First-principles data

DFT (r2SCAN) run on TlCuSe2 [I-42d] finished: atomic volume = 26 Å3/atom [experiment: volume 24.81 Å³/atom (diffraction)]
r2SCAN shifted to the HSE06 gap run on BaN₃Re [C2/c, No. 15] finished: direct-transition absorption onset at α = 1 × 10⁴ cm⁻¹ = 2.92 eV, calculated offset of the absorption onset above the band gap = 0.14 eV, direct-transition absorption onset at α = 10 × 10⁴ cm⁻¹ = 3.02 eV, direct optical absorption coefficient α at λ = 589 nm = 0.00 per μm, maximum theoretical PV efficiency for a 0.5-micrometer-thick absorber (direct absorption only) = 5.2 %
r2SCAN with HSE06 band edges run on As₂BaO₈Zn₂ [P2₁/c, No. 14], As-site vacancy, crystallographic site 4e at (0.06, 0.09, 0.74), synthesis conditions most favoring the defect finished: defect formation energy at mid-gap = 6.29 eV
r2SCAN, at 300 K with vibrations run on AsSc₃Te₂ [C2/m, No. 12] finished: phonon-corrected volume V at 300 K from the r2SCAN meta-GGA = 24.14 Å3/atom